Calculated properties

crystal, symmetry, system, experiment, theory, remark, result
CdAs₂, I4₁22, -1.6% biaxial strain in the (001) plane, -, PBEsol, without LO-TO splitting, top optical phonon 255 cm⁻¹
Ge grown at 600 °C and doped with Ga to 10^17.5 cm⁻³, -, -, -, VASP (PBEsol), -, log10 of the holes per cm³ 18.79; acceptor level 0.00790 eV
ordered Sn₀.₂₅Si₀.₇₅S₂, P1, -, -, a fit to the RPA's screening (on r2SCAN's bands), -, inverse range of the screening 1.24 Å⁻¹
yellow TlI, -, -, volume 38.86 Å³/atom (diffraction), r2SCAN+rVV10, -, volume 38.2 Å³ per atom
ScNbB₄, P6/mmm, -, -, "phonons alone in r2SCAN, at 300 K", -, mean free path of electrons at 300 K in r2SCAN 25.2 nm
RaSr₂Ca, P4/mmm, -, -, PBEsol with the coupling to phonons, -, Sommerfeld coefficient γ 10.15 mJ/(mol K²)
ordered BaAlGe₀.₅Si₀.₅, Pmm2, -, -, rev-vdW-DF2, -, net moment 0.00 μB per atom
LiMn₂TeO₆, Pc, -, -, PBE, -, density 4.93 g/cm³; energy above competing phases 86 meV/atom; cohesive energy 4.57 eV/atom